First-principles data

Cs$_4$Sb$_2$O$_5$ in Cm, no. 8, positive charge carriers (holes) / r2SCAN + spin-orbit coupling / largest ratio of power factor to scattering time at 300 K 8.8 ×10¹⁰ W/(m K² s) / largest ratio of power factor to scattering time at 600 K 9.6 ×10¹⁰ W/(m K² s) / largest ratio of power factor to scattering time at 900 K 8.2 ×10¹⁰ W/(m K² s)
magnesium lead fluoride MgPbF$_6$ in Fm$\bar{3}$m, no. 225 / DFT-LDA / average volume per atom 15.9 Å³ per atom [experimental value: MgPbF6 (R-3): volume = 13.88 Å³/atom (diffraction)]
Cu2MgSiSeS3 in Cm / HSE / calculated smallest direct gap 2.73 eV / calculated band gap with SOC 2.72 eV
R-niobia in C2/m, no. 12, mobile electrons / r2SCAN + spin-orbit coupling / maximum power factor divided by relaxation time at 300 K with a Seebeck coefficient magnitude of at least 100 μV/K 4.4 ×10¹⁰ W/(m K² s) / maximum power factor divided by relaxation time at 600 K with a Seebeck coefficient magnitude of at least 100 μV/K 13 ×10¹⁰ W/(m K² s)
1T-titanium(IV) sulfide, mobile electrons / r2SCAN + spin-orbit coupling (remark: The undoped crystal's own electrons and holes change the coefficient by 10 μV/K or more up to 10¹⁹ per cm³ at 300 K, up to 10²⁰ at 600 K and up to 10²¹ at 900 K, and the second set's often at heavier doping and lower temperature too. Those values, of which some even have their sign reversed, hang on the gap, and on giving electrons and holes the same relaxation time. r2SCAN usually makes a gap too narrow. HSE06 gives these bands a gap of 0.57 eV) / Seebeck coefficient α for a doping density of 1e+18/cm³ at 900 K 54 μV K⁻¹ / Seebeck coefficient α for a doping density of 1e+19/cm³ at 900 K 45 μV K⁻¹ / Seebeck coefficient α for a doping density of 1e+20/cm³ at 900 K -45 μV K⁻¹ / Seebeck coefficient α for a doping density of 1e+21/cm³ at 900 K -165 μV K⁻¹
rhodium platinum antimonide RhPtSb$_2$ in P$\bar{3}$m1, no. 164 / r²SCAN / electron-phonon resistivity at 300 K 21.0 micro-ohm cm
C17H14ClN3O4S in P-1 / r2SCAN+rVV10 / Cl NQCC (absolute value) 68.7 MHz / highest pure quadrupole resonance frequency of chlorine 34.4 MHz
Y2S3 in P21/m / r2SCAN shifted to the HSE06 gap / refractive index in the long-wavelength limit 2.48 / ion-clamped dielectric constant 6.13 / optical constant n at 589 nm 2.64 / long-wavelength birefringence 0.027 / birefringence value (Δn) at λ = 589 nm 0.035 / E$_{onset}$ (direct absorption, α = 1/μm) 2.61 eV
Cu3O2(AsF6) in C2/m / r2SCAN+U+rVV10 / Bader volume averaged over Cu sites 12.9 Å^3 / Bader volume averaged over As sites 5.1 Å^3 / Bader volume averaged over O sites 14.8 Å^3 / Bader volume averaged over F sites 13.8 Å^3
intermetallic HfTi$_2$ in P6/mmm, no. 191 / r²SCAN / density 7.93 g cm⁻³ / energy above the convex hull of competing phases -17 meV per atom / atomization energy per atom 5.26 eV/atom / DOS at the Fermi level 0.57 per eV per atom
Cu$_4$CoGe$_2$S$_7$ in C2, no. 5 / r²SCAN / energy above the ground-state hull 1 meV per atom / atomization energy per atom 3.92 eV/atom / density 4.46 g cm⁻³ [experimental value: density = 4.396 g/cm³ (monoclinic, from X-ray lattice parameters)]
film of rock-salt ThGe(100) on cubic TaN(100) / r2SCAN+rVV10 / interface separation energy 2.12 J/m^2 / shortest distance across the interface 2.46 Å / contact potential difference Φ(ThGe) − Φ(TaN) 0.80 eV
Mg$_2$InAsN$_4$ in Pmn2$_1$, no. 31 / HSE / ΔE$_f$ -0.40 eV/atom
CuGa5Te8 in P-42m / TM (remark: doubtful: it includes the strain energy of another functional's geometry) / ΔE$_f$ -0.26 eV/atom
ZrGeO4 in I41/a / r²SCAN / average volume per atom 10.5 Å³ per atom [experimental value: volume = 10.41 Å³/atom (diffraction)]
Na$_3$Sr$_2$EuBiP$_2$ in Amm2, no. 38 / r2SCAN+rVV10 / bismuth 6p band centre (filled states only, valence band top at zero) -2.31 eV / P 3p orbital occupancy per atom 4.6 / phosphorus 3p band centre (filled states only, valence band top at zero) -2.22 eV
interface between Ni(001) and rock salt-type NaCl(001) / r2SCAN+rVV10 (remark: this method failed a lab check: a work of adhesion's change between two substrates) / work of interfacial separation per unit area 0.54 J/m^2 / interfacial work of adhesion (bounded above by 2γ of the metal) 0.54 J/m^2 / Young's contact angle 145 degrees
Y2Ag2Te3Se in Cm / HSE06 + spin-orbit coupling / largest principal value of the undoped σ/τ tensor at 600 K 3.5e-05 ×10¹⁸ per Ω m s / largest principal value of the undoped σ/τ tensor at 900 K 0.0035 ×10¹⁸ per Ω m s / intrinsic conductivity per relaxation time σ/τ at 600 K along the second most conductive axis 2.8e-05 ×10¹⁸ per Ω m s / intrinsic conductivity per relaxation time σ/τ at 900 K along the second most conductive axis 0.0026 ×10¹⁸ per Ω m s / relaxation-time-normalized conductivity at 600 K (undoped, third-highest principal value) 1.5e-05 ×10¹⁸ per Ω m s / relaxation-time-normalized conductivity at 900 K (undoped, third-highest principal value) 0.0015 ×10¹⁸ per Ω m s
Zr$_2$CO in R$\bar{3}$m, no. 166 / r2SCAN, with independent particles / thin-film extinction coefficient (k) at λ = 365 nm 1.14 / film RI at 365 nm 1.72
C15 HoIr$_2$ / HSEsol / average volume per atom 17.1 Å³ per atom [experimental value: volume = 17.60 Å³/atom (diffraction)]
thallium nickel sulfide TlNiS in I4$_1$/a, no. 88 / r2SCAN+rVV10 / bulk modulus 43 GPa
intermetallic TaMnNi$_{14}$ in P4/mmm, no. 123 / r²SCAN / magnetic moment 0.69 Bohr magnetons per atom
magnesium zinc selenide MgZnSe$_2$ in Pmn2$_1$, no. 31, Al replacing Zn, at the chemical potential limit most favorable to the defect / r2SCAN+rVV10 with HSE06 band edges / defect formation energy at the valence band maximum (q = +1) -1.82 eV / defect formation energy at the valence band maximum (q = 0) 1.15 eV / defect formation energy at the valence band maximum (q = -1) 4.45 eV
ZnIn$_4$P$_4$S in R3m, no. 160, calculated at 600 K / r2SCAN+rVV10 / median mean free path of heat carriers 76 nm / median group velocity of heat-carrying phonons 2.4 km s⁻¹ / κ-weighted median phonon relaxation time 29 ps
Co2AlGe2 in P-3m1 / r²SCAN / interband imaginary permittivity ε″ at 3 eV 10 / interband imaginary permittivity ε″ at 5 eV 19
intermetallic Y$_2$Ni$_5$Zn$_5$ in Pmmm, no. 47 / r²SCAN / Y 4d PDOS at E$_F$ (states/eV/Y atom) 0.77 / Ni 3d PDOS at E$_F$ (states/eV/Ni atom) 0.49 / Zn 3d PDOS at E$_F$ (states/eV/Zn atom) 0.015
lutetium bismuth oxide LuBi$_3$O$_6$ in R$\bar{3}$, no. 148, F interstitial / the study of a defect (r2SCAN, against HSE06's band edges) / formation energy of the defect with the Fermi level at mid-gap, under growth conditions that favour it 0.06 eV / formation energy of the interstitial with the Fermi level at midgap, referenced to the pure element -3.29 eV
intermetallic LaAg$_2$AlPb in I4mm, no. 107, 50% unlike-species pairs, I4mm ordering / GGA-PBEsol / calculated energy gap 0.00 eV
ErPt2Sn in P63/mmc / r²SCAN (remark: metallic, and in good metals electrons carry most of the heat) / ratio of bulk modulus to shear modulus 2.67 / v$_l$ 3.94 km s⁻¹ / transverse elastic wave velocity v$_t$ 1.97 km s⁻¹ / Debye sound velocity v$_D$ 2.21 km s⁻¹ / Debye temperature 243 K / theoretical minimum κ$_L$ 0.60 W m-1 K-1
silver copper gallium sulfide Ag$_2$CuGaS$_4$ in I$\bar{4}$, no. 82 / r²SCAN / electron spin polarisation at ε$_F$ 8 %
HoNi2B2C in I4/mmm, (101) surface, ending in Ni over B / r²SCAN / E$_{vac}$ − E$_F$ 4.84 eV
titanium ruthenium arsenide Ti$_6$RuAs$_2$ in P$\bar{6}$2m, no. 189 / r²SCAN / Ti 3d PDOS at E$_F$ (states/eV/Ti atom) 1.09 / Ru 4d PDOS at E$_F$ (states/eV/Ru atom) 0.52 / As 4s PDOS at E$_F$ (states/eV/As atom) 0.007 / As 4p PDOS at E$_F$ (states/eV/As atom) 0.056